r²SCAN+rVV10 predicts that C24H12 (P21/c) has an enthalpy of formation of 0.01 eV atom⁻¹. When it is measured, the formation enthalpy is 0.04218 eV/atom (298.15 K, micro-combustion calorimetry).
DFT-r2SCAN predicts that Sr2ZnTe2F2 (P-4m2) has a Zn NQCC (absolute value) of 0.507 MHz, a highest-frequency Zn NQR line of 0.152 MHz, a principal component of the electric field gradient at the tellurium site of -26.2 ×10²¹ V/m² and a quadrupole asymmetry parameter for tellurium of 0.66.
DFT-r2SCAN predicts that TiCrO3 (R-3) has an incompressibility of 226 GPa.
r²SCAN+rVV10 predicts that C6H12ClNO2 (P21) has a mh* along b of 4.5 m_0, a hole effective mass at 11° from [10−1] of 6.0 m_0 and a hole effective mass at 16° from [101] of 23 m_0.
r²SCAN+U gives the (100) surface of Mg4W2O9 (C2/c) (ending in Mg2O over 2 O and W2O2, from the bulk band edges) a surface electron affinity of 1.77 eV.
r²SCAN+U gives FeNiMg6O8 (Pmmm) an E above hull of 18 meV atom⁻¹ and a crystallographic density Dx of 4.29 g/cc.
PBEsol+DMFT at 600 K with a fixed double counting, paramagnetic predicts that Ni2La5SrN6 (P4/mmm) has a paramagnetic DMFT band gap of 0.0 eV, a DMFT quasiparticle mass enhancement m*/mb of 1.70, a DMFT Sommerfeld coefficient Cel/T per formula unit of 43.7 mJ/(mol K²), a largest single-axis instantaneous local moment from dynamical mean-field theory of 1.08 μ_B and a maximum persistent local moment μ_loc (one Cartesian component, paramagnetic DMFT) of 0.30 μ_B.
DFT-r2SCAN gives Zr6InBi2 (P-62m) a ħω_p (intraband, unscreened) of 2.07 eV, a smallest principal Drude plasma energy ħω_p of 1.46 eV, a first (lowest) plasmon energy of 15.95 eV, a plasmonic figure of merit −ε′/ε″ at 633 nm of 0.29, a solar absorptance at zero transmittance of 46 % and a visible light transmittance of a 10 nm film of 33 %.
DFT-r2SCAN gives SnZnAsP (Cc) a vibrational free energy F_vib at T = 50 K of 34 meV atom⁻¹, a vibrational free energy F_vib at T = 100 K of 30 meV atom⁻¹, a vibrational free energy F_vib at T = 200 K of 12 meV atom⁻¹, a vibrational free energy F_vib at T = 298 K of -17 meV atom⁻¹, a vibrational free energy F_vib at T = 600 K of -148 meV atom⁻¹ and a vibrational free energy F_vib at T = 1000 K of -380 meV atom⁻¹.
PBEsol+DMFT predicts that PbSn3Mo12 (Fm-3) has a highest long-lived on-site d-electron moment in the paramagnetic (PM) phase of 0.074 μ_B, a max. d-shell μ_inst of 1.772 μ_B and a quasiparticle mass renormalisation of 1.124.
DFT-r2SCAN gives Ga2CuSe4 (I-42m) a centroid of the occupied Se 4p PDOS (EF = 0) of -2.76 eV.
DFT-r2SCAN predicts that the (001) facet of Fe11VY (Imm2) has a specific surface energy of 2.24 J m⁻².
MS-PBEl gives the (110) facet of InNbTi2 (Fm-3m) (6.9 Å thin film) a work function φ of 4.24 eV.
r²SCAN+rVV10 gives NpRb2I2Cl4 (C2/m) a shortest Np–Cl bond length of 2.60 Å, a shortest Np–I bond length of 3.01 Å and a shortest Rb–Cl bond length of 3.40 Å.
r²SCAN+rVV10 predicts that 1L SnSe/Cu(100) has an unrelaxed W_sep of 1.195 J m⁻², an interfacial separation d_int of 2.397 Å, a contact work function of 4.632 eV and a vacuum-level shift ΔE_vac upon sheet adsorption of -0.546 eV.
r²SCAN+U+rVV10 gives Ti2CsCl7 (P21/m) an average on-site force constant of Cs of 24 N/m, an average on-site force constant of Ti of 192 N/m and an average on-site force constant of Cl of 82 N/m.
DFT-r2SCAN gives SnSc2N (R-3m) an a of 3.298 Å, a c lattice constant of 21.64 Å, a crystallographic density Dx of 5.440 g/cc and an average distance from each atom to its closest neighbor of 2.451 Å.
PBEsol+DMFT gives CuIrO3 (C2/m) a highest long-lived on-site d-electron moment in the paramagnetic (PM) phase of 0.900 μ_B and a max. d-shell μ_inst of 0.985 μ_B.
DFT-r2SCAN predicts that Zn6Au12Ge (R-3) has a volume of 16.5 Å³/atom.
DFT-r2SCAN gives TlGaSb2O8 (Cmmm) a principal component of the electric field gradient at the antimony site of 10.8 ×10²¹ V/m², a quadrupole asymmetry parameter for antimony of 0.65, a Sb NQCC (absolute value) of 142 MHz and a highest-frequency Sb NQR line of 39.8 MHz.
r²SCAN and r²SCAN+rVV10 gives WO2Cl2 (Pmc21) (remark: signs depend on the cell's orientation) a r33 Pockels coefficient of 28.1 pm/V, a r13 Pockels coefficient of 3.79 pm/V, a r51 Pockels coefficient of 0.87 pm/V, a r42 Pockels coefficient of 0.69 pm/V and a r23 Pockels coefficient of 0.19 pm/V.
r²SCAN shifted to the HSE06 gap gives Mg2Cu3SbO6 (R-3c) a RI at 589 nm (polarization ⊥ c) of 2.27 and a refractive index along the c axis at 589 nm of 2.02.
DFT-r2SCAN predicts that SrCuSbS3 (Pbam) has a principal component of the electric field gradient at the copper site of 2.39 ×10²¹ V/m², a quadrupole asymmetry parameter for copper of 0.89, a Cu NQCC (absolute value) of 12.7 MHz and a highest-frequency Cu NQR line of 7.15 MHz.
r²SCAN+rVV10 gives MnKSb (P4/nmm) an average phonon frequency of the K atoms of 117 cm^-1, an average phonon frequency of the Mn atoms of 148 cm^-1 and an average phonon frequency of the Sb atoms of 106 cm^-1.
PET-MAD-S 1.6 (machine-learned potential) predicts that PdKCsCl4 (Pmmm) has an incompressibility of 14 GPa.
r²SCAN with HSE06 band edges gives Ga vacancy in CuPt-ordered Ga2AsP (R3m) (site 3a at 0 0 0) (remark: further charges may be stable) a trap level Et − Ev (3+/-) of 0.34 eV, a trap depth Ec − Et (3+/-) of 1.52 eV, a trap level Et − Ev (-/2-) of 0.51 eV, a trap depth Ec − Et (-/2-) of 1.34 eV, a trap level Et − Ev (2-/3-) of 0.88 eV and a trap depth Ec − Et (2-/3-) of 0.97 eV.
r²SCAN+U predicts that LuWO4 (I41/a) has a TCW of -5.4 K.
DD-RSH-CAM gives a vacant As site in Cd2Si2AsP3 (C2) a trap level Et − Ev (3+/2+) of 0.25 eV, a trap depth Ec − Et (3+/2+) of 1.69 eV, a trap level Et − Ev (2+/+) of 0.31 eV, a trap depth Ec − Et (2+/+) of 1.62 eV, a trap level Et − Ev (+/0) of 0.65 eV and a trap depth Ec − Et (+/0) of 1.29 eV.
DFT-r2SCAN predicts that CdBeSi2P4 (I-4) (300 K) has a frequency at 50% cumulative lattice thermal conductivity of 54 cm^-1 and a frequency at 90% cumulative lattice thermal conductivity of 187 cm^-1.
SOGGA predicts that Cd2GeSiP4 (I-4) (with the lattice vectors of Cd2GeSiAs4) has a computed energy gap of 0.67 eV.
DFT-r2SCAN gives kesterite SnBeCu2Se4 (600 K) a median heat-carrier MFP of 54 nm, a median group velocity of heat-carrying phonons of 2.2 km/s and a median relaxation time τ of the heat carriers of 19 ps.
DFT-HSE06 gives CdSnTe2 (P3m1) ((0001) plane strained biaxially by +1.5%) a computed minimum direct band gap of 0.408 eV.